Compound & Space group & System & experiment & Theory & Remark & Result \\
\hline
(Lu$_x$Gd$_{1-x}$)$_2$O$_3$ (x = 0.375) & Ia$\bar{3}$, No. 206 & random substitutional alloy & - & hybrid DFT (HSE06) & - & computed energy gap 5.16 eV \\
Mg14TiVO16 & P4/mmm & - & - & r2SCAN+U & - & hull distance 49 meV per atom; calculated density 3.80 g/cm3 \\
orthorhombic Hg$_9$Li & Pmmm, No. 47 & constrained to the Ag$_9$Li lattice & - & DFT (r2SCAN) & doubtful & density of states within about 0.2 eV of the Fermi energy 0.281 states/eV per atom \\
monoclinic BF$_2$ & P2$_1$/c, No. 14 & - & - & rVV10 & - & lowest zone-center optical phonon frequency (negative if imaginary) 42.73 cm-1 \\
orthorhombic V$_3$Ni$_4$Pt$_4$ & Immm, No. 71 & - & - & DFT (r2SCAN) & - & bulk resistivity times mean free path along the axis where the product is largest 50.8 ×10⁻¹⁶ Ω m²; transport spin polarization 17 % \\
o-hafnium oxide & Pca2$_1$, No. 29 & Ta–Y complex (Ta$_{\mathrm{Hf}}$–Y$_{\mathrm{Hf}}$) & - & PBE0 & some electrons of Ta_Hf–Y_Hf(-5) may be the host's own; Ta_Hf–Y_Hf(-5) may not be converged; some electrons of Ta_Hf(-4) may be the host's own & E$_{bind}$ ((Ta$_{\mathrm{Hf}}$-Y$_{\mathrm{Hf}}$)$^{5-}$ from Ta$_{\mathrm{Hf}}^{4-}$ + Y$_{\mathrm{Hf}}^{1-}$, > 0 is attractive) -0.40 eV \\
tetragonal LaAuO & P4/nmm, No. 129 & mobile holes (h⁺) & - & r2SCAN with spin–orbit coupling & The undoped crystal's own electrons and holes change the coefficient by 10 μV/K or more up to 10¹⁹ per cm³ at 600 K and up to 10²⁰ at 900 K, and the second set's often at heavier doping and lower temperature too. Those values, of which some even have their sign reversed, hang on the gap, and on giving electrons and holes the same relaxation time. r2SCAN usually makes a gap too narrow. HSE06 gives these bands a gap of 0.34 eV & peak thermoelectric power factor per relaxation time at room temperature for a thermopower magnitude of 100 μV/K or more 7.0 ×10¹⁰ W/(m K² s) \\
Nb2MoRu5B2 & P4/mbm & - & - & DFT (r2SCAN) & - & number of electrons in occupied 4d states per Nb atom 4.0; normalized first moment of the occupied Nb 4d projected density of states about E$_F$ -2.94 eV; number of electrons in occupied 4d states per Mo atom 5.0; normalized first moment of the occupied Mo 4d projected density of states about E$_F$ -3.39 eV; number of electrons in occupied 4d states per Ru atom 7.2; normalized first moment of the occupied Ru 4d projected density of states about E$_F$ -3.38 eV \\
monoclinic GeSi$_7$ & Cm, No. 8 & (001)-plane biaxial strain: -2.4% & - & PET-OMAD-S (machine-learned potential) & - & lowest zone-center optical phonon frequency (negative if imaginary) 75.26 cm-1 \\
Rb2AgPuCl6 & I4/m & - & - & r2SCAN+rVV10 & - & hull distance 40 meV per atom; energy of cohesion 3.71 eV/atom; calculated density 4.13 g/cm3; E$_{form}$ (SOC) -2.056 eV/atom \\
Pb2(OH)2BrCl & Cm & - & - & DFT (r2SCAN) & - & hull distance 5 meV per atom; energy of cohesion 3.56 eV/atom; calculated density 6.28 g/cm3; E$_{form}$ (SOC) -1.151 eV/atom \\
Zr4In5Ga2 & P2/m & - & - & DFT (r2SCAN) & - & spectral reflectance R(λ) at 450 nm 52 %; spectral reflectance R(λ) at 550 nm 53 %; spectral reflectance R(λ) at 633 nm 53 %; spectral reflectance R(λ) at 650 nm 53 % \\
SrGe5 & Imma & - & - & DFT (r2SCAN) & - & 4d-projected local density of states at the Fermi level per eV per strontium atom 0.18; 4s-projected local density of states at the Fermi level per eV per germanium atom 0.058; 4p-projected local density of states at the Fermi level per eV per germanium atom 0.19 \\
cubic Sr$_2$HoReO$_6$ & Fm$\bar{3}$m, No. 225 & - & - & DFT (r2SCAN) & - & density of states at the Fermi level 0.34 per eV per atom \\
Sc5AsS4 & Immm & (001) surface, ending in half a plane of ScS over ScS, ScS and ScS and, on the other side, ending in half a plane of ScS over ScAs & - & DFT (r2SCAN) & - & mean E$_{surf}$ 1.02 J m⁻²; tensile surface stress averaged over both faces and all in-plane directions 1.1 N/m \\
orthorhombic holmium chromite & Pnma, No. 62 & - & - & r2SCAN+U & - & highest spin magnetic moment μ$_{spin}$ in any atom-centred sphere with 4f moments left out 2.37 Bohr magnetons; mean spin-splitting energy over the uppermost 1 eV of the occupied bands 0.021 eV; average spin splitting in the lowest 1 eV of unoccupied states 0.014 eV; energy of the lowest competing magnetic order relative to the lowest altermagnetic order 2.7 meV per magnetic atom \\
BaAuSn3 & I4mm & - & - & PBEsol with spin–orbit coupling & - & electron-phonon resistivity at 300 K 20.0 uOhm cm \\
rhombohedral Ba$_2$GaAl & R3m, No. 160 & - & - & r2SCAN+rVV10 & - & shear modulus G 9.6 GPa; modulus of elasticity 24.8 GPa; negative ratio of transverse to axial strain 0.29; calculated density 3.87 g/cm3; K 18.9 GPa; universal anisotropy factor A$_U$ 13 \\
tetragonal YCu$_4$Si$_2$ & I4/mmm, No. 139 & - & - & DFT (r2SCAN) & - & volume 13.9 Å3/atom \\
triclinic GeTeS$_4$ & P1, No. 1 & - & - & r2SCAN+rVV10 & - & volume 27.3 Å3/atom \\
Sn2GePb2 & R-3m & - & - & DFT (PBEsol) & - & volume 34.7 Å3/atom \\
LuAlO3 & Pnma & (120) surface & - & r2SCAN+rVV10 & - & specific surface energy 2.18 J m⁻² \\
tetragonal InAs$_2$Te & P4/mmm, No. 123 & - & - & r2SCAN, intrinsic part, bands filled at 300 K & - & unconventional spin Hall conductivity (r²SCAN, spin polarisation along the spin flow) 41 ħ/e S/cm; spin Hall conductivity σ$_{SH}$ from the r2SCAN meta-GGA 70 ħ/e S/cm \\
LiSbSeS & Cc & - & - & DFT (r2SCAN) & - & formation energy per atom -0.73 eV/atom \\
orthorhombic Te$_2$SO$_7$ & Pmn2$_1$, No. 31 & - & - & r2SCAN+rVV10 & - & mean on-site force constant Φ$_{ii}$ of Te 361 N/m; mean on-site force constant Φ$_{ii}$ of S 1162 N/m; mean on-site force constant Φ$_{ii}$ of O 288 N/m \\
cubic PtCu$_3$ & Pm$\bar{3}$m, No. 221 & - & formation enthalpy = -43.19 kJ/mol (powder, direct synthesis calorimetry) & MS2 & - & formation energy per atom -0.13 eV/atom \\
monoclinic BiSbAs & Cm, No. 8 & - & - & r2SCAN+rVV10 & - & plasma frequency ω$_p$ 1.24 eV; square root of the mean-square Fermi velocity 5.21 ×10⁵ m/s; λ × ρ$_0$ 177 ×10⁻¹⁶ Ω m²; lowest free-carrier plasma energy 1.09 eV; largest principal plasma frequency 1.43 eV; figure of merit ρλ along the optimal transport axis 136 ×10⁻¹⁶ Ω m² \\
tetragonal CeZrMoO$_6$ & P4$_2$nm, No. 102 & - & - & r2SCAN+U & - & m*$_{DOS}$ (electrons) 35 m0; CB effective density of states at room temperature 5.3e+21 cm^-3; energy separation to the next conduction band of the same spin 0.00 eV; energy separation to the opposite-spin conduction band minimum 0.15 eV; hole eff. mass 5.0 m0; density of states effective mass of holes 5.9 m0 \\
monoclinic Pt$_3$GeSi$_2$ & P2$_1$/m, No. 11 & - & - & DFT (r2SCAN) & - & unscreened intraband plasma energy 4.39 eV; smallest principal Drude plasma energy ħω_p 3.33 eV; lowest plasmon excitation energy 20.08 eV; total solar absorptance of an opaque surface 45 %; visible transmittance T$_{vis}$ at a film thickness of 10 nm 27 %; width of the energy range where the principal components of Re ε differ in sign 0.00 eV \\
orthorhombic YbAu (210) & Pnma, No. 62 & terminated by Au over Yb & - & DFT (r2SCAN) & - & direction-averaged surface stress (tensile positive) 0.5 N/m \\
C7H5AgN2 & P21/c & - & - & r2SCAN+rVV10 shifted to the HSE06 gap & - & direct absorption edge (α = 1 μm⁻¹) 4.37 eV; computed absorption onset energy minus bandgap 0.37 eV; direct absorption edge (α = 10 μm⁻¹) 4.46 eV; coefficient of direct absorption for 589 nm light 0.00 per μm; limiting efficiency of a 0.5-micrometre-thick solar cell based on the direct absorption spectrum 0.0 % \\
BaCuSiTe3 & Pc & - & - & perturbation theory (r2SCAN) & - & electronic contribution to the dielectric constant as entered in AMSET 8.0 \\